{"compound": "tetragonal Ba2OTe", "space_group": "#129", "method": "the RPA on the volume (on PBEsol's orbitals)", "RPA atomic volume [Å³/atom]": 31.76, "measured": "volume 31.49 Å³/atom (200 K, diffraction)"}
{"compound": "trigonal cesium platinum sulfide Cs6PtS2", "space_group": "#164", "method": "the RPA on the volume (on PBEsol's orbitals)", "RPA atomic volume [Å³/atom]": 44.18}